Task: estimate the MS1 result for the cadmium lead zinc oxide CdPb3Zn2O6 [Cmm2] (remark: doubtful: it includes the strain energy of another functional's geometry).
Answer: ΔHf -1.0 eV/atom

Q: What does GGA-PBEsol give for the rubidium chloride RbCl3 [R-3m]?
A: The ΔHf is -1.1 eV/atom.

Q: What does r²SCAN give for FeNi5Ir2 intermetallic [Pbam]?
A: The ΔHf is 0.0 eV/atom.

Task: estimate the r²SCAN result for BaCuCrTe3 [P21/m].
Answer: ΔHf -0.9 eV/atom

Task: estimate the MACE-MPA-0 (machine-learned potential) result for the lead bismuth niobium oxide Pb2BiNbO6 [C2/m].
Answer: ΔHf -1.8 eV/atom

Task: estimate the r²SCAN result for K2NaZnF6 [Fm-3m].
Answer: ΔHf -2.6 eV/atom

Task: estimate the r²SCAN+rVV10 result for Na3LiTl4Br8 [R-3m].
Answer: ΔHf -1.3 eV/atom

Task: estimate the r²SCAN result for the indium zirconium nitride InZr4N3 [P63/mmc].
Answer: ΔHf -1.6 eV/atom

Task: estimate the r²SCAN result for Mg2Ga2Al3 intermetallic [Cmmm].
Answer: ΔHf 0.0 eV/atom

Task: estimate the r²SCAN result for the rubidium sodium plutonium fluoride Rb3Na2PuF9 [P-3m1].
Answer: ΔHf -3.3 eV/atom

Q: What does rev-vdW-DF2 give for yellow-phase CsSnI3 [Pnma]?
A: The ΔHf is -1.0 eV/atom.

Task: estimate the r²SCAN+rVV10 result for Ba4Bi2Cd2O10(O2) [P1].
Answer: ΔHf -1.9 eV/atom

Task: estimate the r²SCAN result for Pt3Ag7 intermetallic [Amm2].
Answer: ΔHf 0.0 eV/atom

Q: What does r²SCAN give for YSc2Zn intermetallic [Immm]?
A: The ΔHf is -0.2 eV/atom.

Q: What does r²SCAN+rVV10 give for Ni3GaTe2 [R3m]?
A: The ΔHf is -0.3 eV/atom.

Q: What does HSE give for the calcium tin oxide CaSnO3 [Cmcm]?
A: The ΔHf is -2.3 eV/atom.

Task: estimate the r²SCAN result for SrMg2In6 [Immm].
Answer: ΔHf -0.2 eV/atom

Q: What does r²SCAN give for Ca3ScRh8 [R3m]?
A: The ΔHf is -0.5 eV/atom.

Task: estimate the DFT-LDA result for IrAsTe [Pmn21].
Answer: ΔHf -0.4 eV/atom

Task: estimate the r²SCAN+SOC result for LaIrAl intermetallic [Pnma] (remark: doubtful: it includes the strain energy of another functional's geometry).
Answer: ΔHf -0.9 eV/atom

Task: estimate the r²SCAN+rVV10 result for Tl2B2Se7 [C2/c].
Answer: ΔHf -0.3 eV/atom

Q: What does r²SCAN+rVV10 give for the calcium lead magnesium chloride CaPbMgCl6 [P-31c]?
A: The ΔHf is -2.1 eV/atom.

Task: estimate the r²SCAN result for Mn2FeIn3 intermetallic [P4/mmm] (remark: doubtful: it includes the strain energy of another functional's geometry).
Answer: ΔHf 0.1 eV/atom

Task: estimate the r²SCAN result for Sc6AsS3 [P21/m].
Answer: ΔHf -1.6 eV/atom

Q: What does optB88-vdW give for HfTa2CN2 [Immm]?
A: The ΔHf is -1.2 eV/atom.

Task: estimate the r²SCAN+U result for LiFe(SO4)(OH) [P21/c].
Answer: ΔHf -1.7 eV/atom

Task: estimate the r²SCAN result for Mg5Pt2Ga5 [C2/m].
Answer: ΔHf -0.5 eV/atom

Task: estimate the r²SCAN+rVV10 result for C15H20O3 [P-1].
Answer: ΔHf -0.2 eV/atom

Task: estimate the r²SCAN+rVV10 result for Pr2Nd2NBr2Cl3 [C2/m].
Answer: ΔHf -2.1 eV/atom

Task: estimate the r²SCAN result for ScNi5 [P63mc].
Answer: ΔHf -0.2 eV/atom

Q: What does r²SCAN+rVV10 give for a random substitutional alloy of Pb0.75Mn0.25Se [Fm-3m]?
A: The ΔHf is -0.7 eV/atom.

Q: What does vdW-DF2 give for xenotime YbPO4?
A: The ΔHf is -2.9 eV/atom.
In experiments on it, the formation enthalpy is -1937 kJ/mol (powder, 298 K, oxide-melt drop solution calorimetry).